Computed values

compound	symmetry	case	lab value	method	remark	result
CsBrF<sub>4</sub>	C2/m, monoclinic	-	-	DFT-HSE06	-	calculated energy gap 5.49 eV
half-Heusler NbFeSb	-	-	a = 5.95 Å (half-Heusler, ceramic)	DFT-PBEsol	-	lattice parameter a 5.889 Å; D<sub>calc</sub> 8.798 g/cm^3; ⟨d<sub>NN</sub>⟩ 2.550 Å; mean interatomic distance between niobium and its 4 nearest neighbouring atoms 2.550 Å
Te	Im-3m	-	Te (P3121): volume 33.99 Å³/atom (diffraction)	DFT-PBE	-	cell volume per atom 28.6 Å^3/atom
RbSbSe<sub>2</sub>	C2/c, monoclinic	-	-	DD-r²SCANH with spin-orbit coupling	-	DD-r2SCANH minimum direct gap minus fundamental gap 0.06 eV
LiCH3Se3	Pna21	-	-	r²SCAN+D4	-	cell volume per atom 21.2 Å^3/atom
WSe<sub>2</sub>	-	ultrathin sheet, untwisted bilayer, Se facing a hollow of the other layer	-	rev-vdW-DF2	-	bilayer binding energy 0.330 J/m²
wurtzite CdSe	P6<sub>3</sub>mc, hexagonal	-	shear modulus 15.3 GPa, Young's modulus 50 GPa, C11 74.1 GPa (hexagonal, single crystal, constant electric field), C12 45.2 GPa (hexagonal, point group 6mm, single crystal), C13 39.3 GPa (single crystal, 298 K)	DFT-PBEsol	-	Hill-averaged shear modulus G<sub>H</sub> 14.82 GPa; modulus of elasticity (Hill average) 40.60 GPa; stiffness matrix element C11 72.99 GPa; stiffness matrix element C12 44.53 GPa; stiffness matrix element C13 38.00 GPa
YH	P-3m1, trigonal	-	-	DFT-PBEsol	-	net magnetic moment μ 0.00 μB/atom
Mg<sub>2</sub>PdPt<sub>4</sub>Zn<sub>3</sub>	P4mm, tetragonal	-	-	DFT-r2SCAN	-	net magnetic moment μ 0.00 μB/atom
TaSi<sub>2</sub>C<sub>3</sub>	P3m1, trigonal	-	-	PET-OMat-S (machine-learned potential)	-	softest optical mode frequency at q = 0 (negative if unstable) 109.1 cm^-1
LaRh<sub>3</sub>B<sub>2</sub>	P6/mmm, hexagonal	neutral vacant La site, 36-atom simulation cell	-	SCAN	-	DOS near E<sub>F</sub> (about ±0.4 eV) 0.397 states/eV per atom
Ba2MnPb2	Ibam	-	-	DFT-r2SCAN	-	net magnetic moment μ 0.00 μB/atom
Pb<sub>2</sub>Si	Fm-3m, cubic	-	-	PET-OMAD-S (machine-learned potential)	-	cell volume per atom 28.4 Å^3/atom
2H-AlP	-	-	AlP (F-43m): smallest direct gap 3.6 eV (298 K, at zone centre)	LAK	-	calculated minimum direct band gap 3.310 eV
VRu3	P63/mmc	-	-	DFT-r2SCAN	-	modulus of rigidity (G) 110 GPa; tensile modulus 294 GPa
RhCuAl<sub>4</sub>	I422, tetragonal	-	-	MACE-MPA-0 (machine-learned potential)	-	cell volume per atom 15.2 Å^3/atom
SrBiSnI<sub>4</sub>	R-3m, rhombohedral	-	-	r²SCAN+rVV10	-	D<sub>calc</sub> 5.25 g/cm^3; energy relative to competing phases 31 meV per atom; cohesive energy 2.99 eV per atom
TiSi<sub>2</sub>C<sub>3</sub>	I-4m2, tetragonal	-1% biaxial strain parallel to (001)	-	PET-OMAD-S (machine-learned potential)	-	E(ε) − E(0) 2.325 meV per atom; average in-plane stress (tensile positive) -3.364 GPa
1T-Nb<sub>2</sub>CS<sub>2</sub>	-	ultrathin sheet, 2 layers thick	-	PBE+D3(BJ)	-	cleaving energy 0.62 J/m²
YScIn<sub>2</sub>N<sub>4</sub>	R-3m, rhombohedral	-	-	DFT-PBEsol	-	calculated energy gap 1.90 eV
Ba2ZrS4	Cmce	temperature: 300	-	Boltzmann equation in PET-MAD, on a structure that the potential relaxed and DFT didn't	-	directionally averaged lattice contribution to the thermal conductivity at room temperature (MLFF + BTE) 1.16 W/mK; largest principal value of the lattice thermal conductivity tensor at room temperature (machine learning interatomic potential, phonon BTE) 1.44 W/mK; MLIP-BTE phonon thermal conductivity at room temperature, minimised over all directions 0.74 W/mK; lattice thermal conductivity anisotropy ratio κ<sub>max</sub>/κ<sub>min</sub> at room temperature (BTE, machine-learned potential) 1.93; orientation-averaged phonon thermal conductivity at room temperature excluding phonon-isotope scattering (BTE with MLIP force constants) 1.17 W/mK; average fractional linewidth Γ/ω at room temperature from the phonon BTE with an ML potential 7.5 %
TlYSe<sub>2</sub>	R-3m, rhombohedral	-	-	DFT-HSE06	-	calculated energy gap 1.48 eV
genthelvite (Zn<sub>4</sub>Be<sub>3</sub>Si<sub>3</sub>O<sub>12</sub>S)	-	-	-	DFT-r2SCAN	-	net magnetic moment μ 0.00 μB/atom
TaMoC<sub>2</sub>	P-3m1, trigonal	-	-	DFT-PBEsol	-	softest optical mode frequency at q = 0 (negative if unstable) 145.6 cm^-1; phonon-induced electrical resistivity parallel to the basal plane at room temperature 36.46 uOhm cm; phonon-limited resistivity along the c axis at room temperature 40.92 uOhm cm; λ<sub>ep</sub> 0.920; average distance an electron travels between collisions at room temperature 2.623 nm
LiYS<sub>2</sub>	R-3m, rhombohedral	-	-	DFT (LDA)	-	average electron effective mass 0.41 mₑ
Na<sub>2</sub>LiFe<sub>2</sub>O<sub>5</sub>	P1, triclinic	-	-	DFT-r2SCAN	-	cell volume per atom 12.0 Å^3/atom
B2 MgAg	Pm-3m	+1.5% biaxial strain in the (001) plane	-	PBE+D3(BJ)	doubtful: the k-mesh, or the interpolation on it, may be too coarse	average in-plane stress (tensile positive) 1.080 GPa
CaFe2Se4	Cccm	-	-	DFT-r2SCAN	-	net magnetic moment μ 0.00 μB/atom
NbN	I41md	-	-	DFT-PBEsol	doubtful: the gap is so narrow that the bands may be inverted	average electron effective mass 0.46 mₑ
Ge<sub>2</sub>SiTe<sub>3</sub>	P3m1, trigonal	-	-	DFT-r2SCAN	-	hole effective mass in the heaviest direction 0.21 mₑ; hole density-of-states effective mass 0.80 mₑ; vertical energy spacing from the valence band edge to the next band below 0.91 eV; minimum splitting between the top two valence bands near the VBM 0.41 eV; n-type Fermi surface complexity factor N<sub>v</sub>*K* 7.3
Y<sub>4</sub>PtGa<sub>12</sub>	Im-3m, cubic	-	-	DFT-PBE	-	net magnetic moment μ 0.00 μB/atom
antifluorite Rb<sub>2</sub>Te	-	[001] axis strained uniaxially by -1%	-	DFT-PBEsol	-	cell volume per atom 49.7 Å^3/atom